Reported measurements

- LuFe2Ge2 (I4/mmm, 10 atoms per cell, 295 K, powder XRD with Si standard): unit cell volume (lab-measured) 160.3 Å³, or 16.03 Å³ per atom
- RbPaF6 (Cmme, Z = 4, diffraction): unit cell volume (lab-measured) 567.2 Å³, or 17.73 Å³ per atom
- C9H10N2O (P-1, 44 atoms per cell, 296 K, diffraction): unit cell volume (lab-measured) 405.1 Å³, or 9.21 Å³ per atom
- BaFe12O19 (P63/mmc, Z = 2, 298 K, XRD): unit cell volume (lab-measured) 697.4 Å³, or 10.90 Å³ per atom
- TaCrP (Pnma, 12 atoms per cell, 295 K, X-ray diffraction): unit cell volume (lab-measured) 160.5 Å³, or 13.37 Å³ per atom
- Tb2Pd2In (P4/mbm, Z = 2, neutron diffraction): unit cell volume (lab-measured) 218.8 Å³, or 21.88 Å³ per atom
- PbGeTeO6 (trigonal layered, ordered Ge/Te octahedra, P312, 9 atoms per cell, powder X-ray diffraction): unit cell volume (lab-measured) 122.1 Å³, or 13.57 Å³ per atom
- Cu2ZnSnS4 (I-4, Z = 2, powder, XRD): unit cell volume (lab-measured) 317.1 Å³, or 19.82 Å³ per atom
- Mo3Al2C (filled beta-Mn structure, cubic, P4132, Z = 4, 300 K, powder X-ray diffraction): unit cell volume (lab-measured) 323.7 Å³, or 13.49 Å³ per atom
- Ni2MnSb (L2_1 (Heusler), Fm-3m, Z = 4): unit cell volume (lab-measured) 214.4 Å³, or 13.40 Å³ per atom
- PuRu3C (Pm-3m, Z = 1, polycrystal, X-ray diffraction): unit cell volume (lab-measured) 70.75 Å³, or 14.15 Å³ per atom
- C16H22Br6F2N2Sn (P-1, 49 atoms per cell, 296 K, diffraction): unit cell volume (lab-measured) 632.4 Å³, or 12.91 Å³ per atom
- LiNbO3 (R3c, hexagonal axes, Z = 6, 293 K, diffraction): unit cell volume (lab-measured) 318.7 Å³, or 10.62 Å³ per atom
- Nb5As3 (Pnma, Z = 8, diffraction): unit cell volume (lab-measured) 1082 Å³, or 16.90 Å³ per atom
- HoN (NaCl type, Fm-3m, Z = 4): unit cell volume (lab-measured) 116 Å³, or 14.50 Å³ per atom
- DyPtSn (Fe2P type, P-62m, Z = 3): unit cell volume (lab-measured) 190.2 Å³, or 21.13 Å³ per atom
- Gd3Al2 (Zr3Al2 type, P42/mnm, 20 atoms per cell): unit cell volume (lab-measured) 525.7 Å³, or 26.29 Å³ per atom
- TiCuSn (P63mc, Z = 2, powder): unit cell volume (lab-measured) 100.8 Å³, or 16.79 Å³ per atom
- Ba5Bi3 (Mn5Si3 type, P63/mcm, Z = 2, X-ray diffraction): unit cell volume (lab-measured) 692.3 Å³, or 43.27 Å³ per atom
- PuNi5 (CaZn5 type, P6/mmm, Z = 1, X-ray diffraction): unit cell volume (lab-measured) 81.71 Å³, or 13.62 Å³ per atom
- K4Rb2Co2O5 (P42/mnm, 26 atoms per cell, single crystal, X-ray diffraction): unit cell volume (lab-measured) 532.8 Å³, or 20.49 Å³ per atom
- Ti3Co5B2 (P4/mbm, 20 atoms per cell, diffraction): unit cell volume (lab-measured) 218.9 Å³, or 10.95 Å³ per atom
- K4EuP2S8 (Ibam, Z = 4, 168 K, diffraction): unit cell volume (lab-measured) 1570 Å³, or 26.17 Å³ per atom
- ThCo (Cmcm, Z = 4): unit cell volume (lab-measured) 169.3 Å³, or 21.16 Å³ per atom
- BaYCuTe3 (Cmcm, 24 atoms per cell, diffraction): unit cell volume (lab-measured) 730.5 Å³, or 30.44 Å³ per atom
- Fe3PO7 (R3m, hexagonal axes, 33 atoms per cell, diffraction): unit cell volume (lab-measured) 381 Å³, or 11.54 Å³ per atom
- Hf5Ga3 (P63/mcm, Z = 2, diffraction): unit cell volume (lab-measured) 311.7 Å³, or 19.48 Å³ per atom
- Se (P3121, 3 atoms per cell, powder, X-ray diffraction reference card): unit cell volume (lab-measured) 81.78 Å³, or 27.26 Å³ per atom
- NaI (fcc, Fm-3m, Z = 4, 298 K): unit cell volume (lab-measured) 271.2 Å³, or 33.90 Å³ per atom
- Co2Gd (C15 Cu2Mg type, Fd-3m, 24 atoms per cell): unit cell volume (lab-measured) 381.9 Å³, or 15.91 Å³ per atom
- Nb3Os (Pm-3n, 8 atoms per cell, arc-melted, annealed and quenched): unit cell volume (lab-measured) 135.5 Å³, or 16.93 Å³ per atom
- H16PbC6N2Cl4 (P21/c, 58 atoms per cell, 173 K, diffraction): unit cell volume (lab-measured) 696.2 Å³, or 12.00 Å³ per atom